Ca2P2S6 (P21/c)
functional: r2SCAN
heat capacity at 50 K and constant volume: 52 J/(mol K)
heat capacity at 100 K and constant volume: 121 J/(mol K)
heat capacity at 200 K and constant volume: 186 J/(mol K)
heat capacity at 298 K and constant volume: 213 J/(mol K)
heat capacity at 600 K and constant volume: 239 J/(mol K)
heat capacity at 1000 K and constant volume: 245 J/(mol K)

monoclinic In4Se3S2 (C2/m, #12)
functional: r2SCAN+rVV10
heat capacity at 50 K and constant volume: 92.7 J/(mol K)
heat capacity at 100 K and constant volume: 164.7 J/(mol K)
heat capacity at 200 K and constant volume: 206.1 J/(mol K)
heat capacity at 298 K and constant volume: 216.0 J/(mol K)
heat capacity at 600 K and constant volume: 222.3 J/(mol K)
heat capacity at 1000 K and constant volume: 224.1 J/(mol K)

Li2Mn(SO4)2 (P21/c)
functional: r2SCAN+U
heat capacity at 50 K and constant volume: 35 J/(mol K)
heat capacity at 100 K and constant volume: 91 J/(mol K)
heat capacity at 200 K and constant volume: 165 J/(mol K)
heat capacity at 298 K and constant volume: 212 J/(mol K)
heat capacity at 600 K and constant volume: 280 J/(mol K)
heat capacity at 1000 K and constant volume: 306 J/(mol K)

tetragonal Sr4As2O (I4/mmm, #139)
functional: r2SCAN+rVV10
heat capacity at 50 K and constant volume: 75.6 J/(mol K)
heat capacity at 100 K and constant volume: 126.7 J/(mol K)
heat capacity at 200 K and constant volume: 156.8 J/(mol K)
heat capacity at 298 K and constant volume: 165.2 J/(mol K)
heat capacity at 600 K and constant volume: 172.2 J/(mol K)
heat capacity at 1000 K and constant volume: 173.6 J/(mol K)

monoclinic YAl3O6 (C2/c, #15)
functional: r2SCAN
heat capacity at 50 K and constant volume: 12 J/(mol K)
heat capacity at 100 K and constant volume: 50 J/(mol K)
heat capacity at 200 K and constant volume: 123 J/(mol K)
heat capacity at 298 K and constant volume: 169 J/(mol K)
heat capacity at 600 K and constant volume: 222 J/(mol K)
heat capacity at 1000 K and constant volume: 239 J/(mol K)

Y3RuO6 (R-3)
functional: r2SCAN
heat capacity at 50 K and constant volume: 23 J/(mol K)
heat capacity at 100 K and constant volume: 78 J/(mol K)
heat capacity at 200 K and constant volume: 159 J/(mol K)
heat capacity at 298 K and constant volume: 198 J/(mol K)
heat capacity at 600 K and constant volume: 234 J/(mol K)
heat capacity at 1000 K and constant volume: 244 J/(mol K)

cubic NaDyPd6O8 (Pm-3, #200)
functional: r2SCAN
heat capacity at 50 K and constant volume: 53 J/(mol K)
heat capacity at 100 K and constant volume: 146 J/(mol K)
heat capacity at 200 K and constant volume: 259 J/(mol K)
heat capacity at 298 K and constant volume: 318 J/(mol K)
heat capacity at 600 K and constant volume: 374 J/(mol K)
heat capacity at 1000 K and constant volume: 390 J/(mol K)

monoclinic palladium(II) selenite (PdSeO3) (C2/m, #12)
functional: r2SCAN+rVV10
heat capacity at 50 K and constant volume: 20.5 J/(mol K)
heat capacity at 100 K and constant volume: 45.0 J/(mol K)
heat capacity at 200 K and constant volume: 76.0 J/(mol K)
heat capacity at 298 K and constant volume: 94.0 J/(mol K)
heat capacity at 600 K and constant volume: 114.5 J/(mol K)
heat capacity at 1000 K and constant volume: 121.0 J/(mol K)

orthorhombic ordered Hg0.25Zn0.75Te (Pmn2_1, #31)
functional: r2SCAN+rVV10
heat capacity at 50 K and constant volume: 23.2 J/(mol K)
heat capacity at 100 K and constant volume: 38.4 J/(mol K)
heat capacity at 200 K and constant volume: 46.4 J/(mol K)
heat capacity at 298 K and constant volume: 48.2 J/(mol K)
heat capacity at 600 K and constant volume: 49.4 J/(mol K)
heat capacity at 1000 K and constant volume: 49.8 J/(mol K)

orthorhombic manganese(II) orthogermanate (Mn2GeO4) (Pnma, #62)
functional: r2SCAN+U
heat capacity at 50 K and constant volume: 21.0 J/(mol K)
heat capacity at 100 K and constant volume: 60.9 J/(mol K)
heat capacity at 200 K and constant volume: 110.6 J/(mol K)
heat capacity at 298 K and constant volume: 135.8 J/(mol K)
heat capacity at 600 K and constant volume: 162.4 J/(mol K)
heat capacity at 1000 K and constant volume: 170.1 J/(mol K)

monoclinic Ba2Cu3VS6 (C2/c, #15)
functional: r2SCAN
heat capacity at 50 K and constant volume: 108 J/(mol K)
heat capacity at 100 K and constant volume: 184 J/(mol K)
heat capacity at 200 K and constant volume: 251 J/(mol K)
heat capacity at 298 K and constant volume: 274 J/(mol K)
heat capacity at 600 K and constant volume: 293 J/(mol K)
heat capacity at 1000 K and constant volume: 296 J/(mol K)

B11 ZrAg (P4/nmm)
functional: r2SCAN
heat capacity at 50 K and constant volume: 18.6 J/(mol K)
heat capacity at 100 K and constant volume: 36.6 J/(mol K)
heat capacity at 200 K and constant volume: 45.8 J/(mol K)
heat capacity at 298 K and constant volume: 48.0 J/(mol K)
heat capacity at 600 K and constant volume: 49.4 J/(mol K)
heat capacity at 1000 K and constant volume: 49.8 J/(mol K)

SrLaMo2O8 (I-4)
functional: r2SCAN+U
heat capacity at 50 K and constant volume: 49 J/(mol K)
heat capacity at 100 K and constant volume: 118 J/(mol K)
heat capacity at 200 K and constant volume: 194 J/(mol K)
heat capacity at 298 K and constant volume: 232 J/(mol K)
heat capacity at 600 K and constant volume: 276 J/(mol K)
heat capacity at 1000 K and constant volume: 290 J/(mol K)

CrSbO5 (C2/c)
functional: r2SCAN+U
heat capacity at 50 K and constant volume: 18.2 J/(mol K)
heat capacity at 100 K and constant volume: 50.4 J/(mol K)
heat capacity at 200 K and constant volume: 98.0 J/(mol K)
heat capacity at 298 K and constant volume: 125.3 J/(mol K)
heat capacity at 600 K and constant volume: 157.5 J/(mol K)
heat capacity at 1000 K and constant volume: 168.0 J/(mol K)

Na3Rh(NO2)6 (R-3m)
functional: r2SCAN
heat capacity at 50 K and constant volume: 84 J/(mol K)
heat capacity at 100 K and constant volume: 198 J/(mol K)
heat capacity at 200 K and constant volume: 312 J/(mol K)
heat capacity at 298 K and constant volume: 367 J/(mol K)
heat capacity at 600 K and constant volume: 462 J/(mol K)
heat capacity at 1000 K and constant volume: 508 J/(mol K)

rhombohedral copper(I) chromite (CuCrO2) (R-3m, #166)
functional: r2SCAN+U
heat capacity at 50 K and constant volume: 12.4 J/(mol K)
heat capacity at 100 K and constant volume: 29.2 J/(mol K)
heat capacity at 200 K and constant volume: 57.2 J/(mol K)
heat capacity at 298 K and constant volume: 74.0 J/(mol K)
heat capacity at 600 K and constant volume: 91.6 J/(mol K)
heat capacity at 1000 K and constant volume: 96.8 J/(mol K)
measured: heat capacity = 76.52 J/(mol K) (powder, 298.15 K, DSC and drop calorimetry)

monoclinic C4H14Cl4HgN2 (P2_1/c, #14)
functional: r2SCAN+rVV10
heat capacity at 50 K and constant volume: 92 J/(mol K)
heat capacity at 100 K and constant volume: 162 J/(mol K)
heat capacity at 200 K and constant volume: 220 J/(mol K)
heat capacity at 298 K and constant volume: 260 J/(mol K)
heat capacity at 600 K and constant volume: 378 J/(mol K)
heat capacity at 1000 K and constant volume: 470 J/(mol K)

rhombohedral Tl3Sc3PaS8 (R-3m, #166)
functional: r2SCAN+rVV10
heat capacity at 50 K and constant volume: 120 J/(mol K)
heat capacity at 100 K and constant volume: 228 J/(mol K)
heat capacity at 200 K and constant volume: 321 J/(mol K)
heat capacity at 298 K and constant volume: 348 J/(mol K)
heat capacity at 600 K and constant volume: 368 J/(mol K)
heat capacity at 1000 K and constant volume: 372 J/(mol K)

Cu3MgScSe4 (P-43m)
functional: r2SCAN
heat capacity at 50 K and constant volume: 82.8 J/(mol K)
heat capacity at 100 K and constant volume: 151.2 J/(mol K)
heat capacity at 200 K and constant volume: 198.0 J/(mol K)
heat capacity at 298 K and constant volume: 211.5 J/(mol K)
heat capacity at 600 K and constant volume: 221.4 J/(mol K)
heat capacity at 1000 K and constant volume: 223.2 J/(mol K)

rhombohedral ordered Hg0.2Cd0.8Te (R3m, #160)
functional: r2SCAN+rVV10
heat capacity at 50 K and constant volume: 27.4 J/(mol K)
heat capacity at 100 K and constant volume: 41.2 J/(mol K)
heat capacity at 200 K and constant volume: 47.4 J/(mol K)
heat capacity at 298 K and constant volume: 48.8 J/(mol K)
heat capacity at 600 K and constant volume: 49.6 J/(mol K)
heat capacity at 1000 K and constant volume: 49.8 J/(mol K)

hexagonal HfFe6Ge6 (P6/mmm, #191)
functional: r2SCAN
heat capacity at 50 K and constant volume: 66 J/(mol K)
heat capacity at 100 K and constant volume: 185 J/(mol K)
heat capacity at 200 K and constant volume: 276 J/(mol K)
heat capacity at 298 K and constant volume: 300 J/(mol K)
heat capacity at 600 K and constant volume: 318 J/(mol K)
heat capacity at 1000 K and constant volume: 322 J/(mol K)

monoclinic chromium(II) orthophosphate (Cr3(PO4)2) (P2_1/c, #14)
functional: r2SCAN+U
heat capacity at 50 K and constant volume: 29 J/(mol K)
heat capacity at 100 K and constant volume: 87 J/(mol K)
heat capacity at 200 K and constant volume: 168 J/(mol K)
heat capacity at 298 K and constant volume: 217 J/(mol K)
heat capacity at 600 K and constant volume: 283 J/(mol K)
heat capacity at 1000 K and constant volume: 308 J/(mol K)

monoclinic lead diselenite (PbSe2O5) (P2_1/c, #14)
functional: r2SCAN
heat capacity at 50 K and constant volume: 52.0 J/(mol K)
heat capacity at 100 K and constant volume: 92.0 J/(mol K)
heat capacity at 200 K and constant volume: 135.2 J/(mol K)
heat capacity at 298 K and constant volume: 158.4 J/(mol K)
heat capacity at 600 K and constant volume: 185.6 J/(mol K)
heat capacity at 1000 K and constant volume: 194.4 J/(mol K)

trigonal SrTaAsO6 (P312, #149)
functional: r2SCAN
heat capacity at 50 K and constant volume: 30.6 J/(mol K)
heat capacity at 100 K and constant volume: 68.4 J/(mol K)
heat capacity at 200 K and constant volume: 128.7 J/(mol K)
heat capacity at 298 K and constant volume: 165.6 J/(mol K)
heat capacity at 600 K and constant volume: 205.2 J/(mol K)
heat capacity at 1000 K and constant volume: 216.9 J/(mol K)

Zn2TiO4 (Fd-3m)
functional: r2SCAN
heat capacity at 50 K and constant volume: 17.5 J/(mol K)
heat capacity at 100 K and constant volume: 57.4 J/(mol K)
heat capacity at 200 K and constant volume: 111.3 J/(mol K)
heat capacity at 298 K and constant volume: 137.2 J/(mol K)
heat capacity at 600 K and constant volume: 163.1 J/(mol K)
heat capacity at 1000 K and constant volume: 170.1 J/(mol K)
measured: heat capacity = 137.3 J/(mol K) (298.15 K)

Rb3Sn2(SO4)2Cl3 (C2/m)
functional: r2SCAN
heat capacity at 50 K and constant volume: 155 J/(mol K)
heat capacity at 100 K and constant volume: 239 J/(mol K)
heat capacity at 200 K and constant volume: 310 J/(mol K)
heat capacity at 298 K and constant volume: 349 J/(mol K)
heat capacity at 600 K and constant volume: 409 J/(mol K)
heat capacity at 1000 K and constant volume: 432 J/(mol K)

tetragonal LiMnSb (P4/nmm, #129)
functional: r2SCAN
heat capacity at 50 K and constant volume: 21.3 J/(mol K)
heat capacity at 100 K and constant volume: 45.0 J/(mol K)
heat capacity at 200 K and constant volume: 64.2 J/(mol K)
heat capacity at 298 K and constant volume: 69.6 J/(mol K)
heat capacity at 600 K and constant volume: 73.5 J/(mol K)
heat capacity at 1000 K and constant volume: 74.4 J/(mol K)

Li2O2 (P-62m)
functional: r2SCAN
heat capacity at 50 K and constant volume: 3.6 J/(mol K)
heat capacity at 100 K and constant volume: 20.4 J/(mol K)
heat capacity at 200 K and constant volume: 55.2 J/(mol K)
heat capacity at 298 K and constant volume: 73.2 J/(mol K)
heat capacity at 600 K and constant volume: 91.6 J/(mol K)
heat capacity at 1000 K and constant volume: 96.4 J/(mol K)
measured: Li2O2 (P63/mmc): heat capacity = 70.67 J/(mol K) (298 K)

spinel CdFe2O4 (Fd-3m)
functional: r2SCAN+U
heat capacity at 50 K and constant volume: 20.3 J/(mol K)
heat capacity at 100 K and constant volume: 56.7 J/(mol K)
heat capacity at 200 K and constant volume: 112.0 J/(mol K)
heat capacity at 298 K and constant volume: 138.6 J/(mol K)
heat capacity at 600 K and constant volume: 163.8 J/(mol K)
heat capacity at 1000 K and constant volume: 170.8 J/(mol K)

rhombohedral Na3VO3S (R3c, #161)
functional: r2SCAN
heat capacity at 50 K and constant volume: 36.8 J/(mol K)
heat capacity at 100 K and constant volume: 91.2 J/(mol K)
heat capacity at 200 K and constant volume: 142.4 J/(mol K)
heat capacity at 298 K and constant volume: 164.0 J/(mol K)
heat capacity at 600 K and constant volume: 187.2 J/(mol K)
heat capacity at 1000 K and constant volume: 195.2 J/(mol K)

triclinic CuNbO3F (P-1, #2)
functional: r2SCAN
heat capacity at 50 K and constant volume: 18.0 J/(mol K)
heat capacity at 100 K and constant volume: 49.8 J/(mol K)
heat capacity at 200 K and constant volume: 94.2 J/(mol K)
heat capacity at 298 K and constant volume: 115.8 J/(mol K)
heat capacity at 600 K and constant volume: 138.6 J/(mol K)
heat capacity at 1000 K and constant volume: 145.2 J/(mol K)

La2MoO6 (P21/c)
functional: r2SCAN
heat capacity at 50 K and constant volume: 39.6 J/(mol K)
heat capacity at 100 K and constant volume: 84.6 J/(mol K)
heat capacity at 200 K and constant volume: 145.8 J/(mol K)
heat capacity at 298 K and constant volume: 178.2 J/(mol K)
heat capacity at 600 K and constant volume: 210.6 J/(mol K)
heat capacity at 1000 K and constant volume: 218.7 J/(mol K)